- Sr3PbF8 [Pm-3m]: PBEsol density 5.297 g/cm³, mean distance to the nearest neighbour 2.505 Å, lattice constant a 5.799 Å, mean distance from Pb to its 8 nearest neighbours 2.539 Å, mean distance from Sr to its 8 nearest neighbours 2.502 Å
- thallium tellurite (Tl2TeO3) [P-3]: r2SCAN+rVV10 density 7.79 g/cm³, cohesive energy 3.58 eV/atom
- copper aluminate spinel: PBE volume 9.7 Å³ per atom [observed: volume = 9.33 Å³/atom (diffraction)]
- NiAl [P-6m2]: r2SCAN volume 12.2 Å³ per atom [observed: NiAl (Pm-3m): volume = 11.96 Å³/atom (diffraction)]
- Na2CuP [Cmcm]: r2SCAN density-of-states mass of the electrons 0.441 mₑ, electron mass in the lightest direction 0.116 mₑ, electron mass in the heaviest direction 1.004 mₑ, electrons' distance to the next band at their edge 0.21 eV, density-of-states mass of the holes 0.935 mₑ, hole mass in the lightest direction 0.47 mₑ
- Cr3O5 [C2/c], double counting: following, kelvin: 600: PBEsol+DMFT at 600 K, paramagnetic paramagnet's gap by DMFT 0.0 eV, paramagnet's largest lasting local moment along one axis by DMFT 2.7 μB, largest instantaneous local moment along one axis by DMFT 2.94 μB
- Ti2AlCu [P4mm]: PET-OMat-S (machine-learned potential) volume 15.3 Å³ per atom
- 4Ha-niobium diselenide, nanosheet, 2-layer: PBE+D3(BJ) (remark: doubtful: differences from other cells or methods may come from unequal k-meshes, smearings or other settings) cleavage energy 0.62 J/m²
- Cs2BaO2 [Pbcn]: an independent-particle absorption spectrum (r2SCAN+rVV10, shifted to HSE06's gap) birefringence at 589 nm 0.017, refractive index at 589 nm 1.97, computed height of the onset of absorption above the band gap 1.00 eV
- TiRhNiAl [P4mm]: r2SCAN density of states within about 0.2 eV of the Fermi level 0.739 states/eV per atom, mean Fermi velocity 3.313 10⁵ m/s, Drude plasma energy (mean over directions) 4.372 eV, Drude plasma energy (in the basal plane) 3.681 eV, Drude plasma energy (along c) 5.501 eV, resistivity times mean free path, ρλ (mean over directions) 9.993 10⁻¹⁶ Ω m²
- Fe2CoAl [P4/mmm]: PBE lowest optical phonon at the zone centre (negative if imaginary) 187.7 cm⁻¹
- cubic strontium titanate [Pm-3m]: an optimally tuned hybrid (PBE-based) tuned share of exact exchange at short range 22.2 %, spread of the Wannier function that it's tuned on 1.23 Å²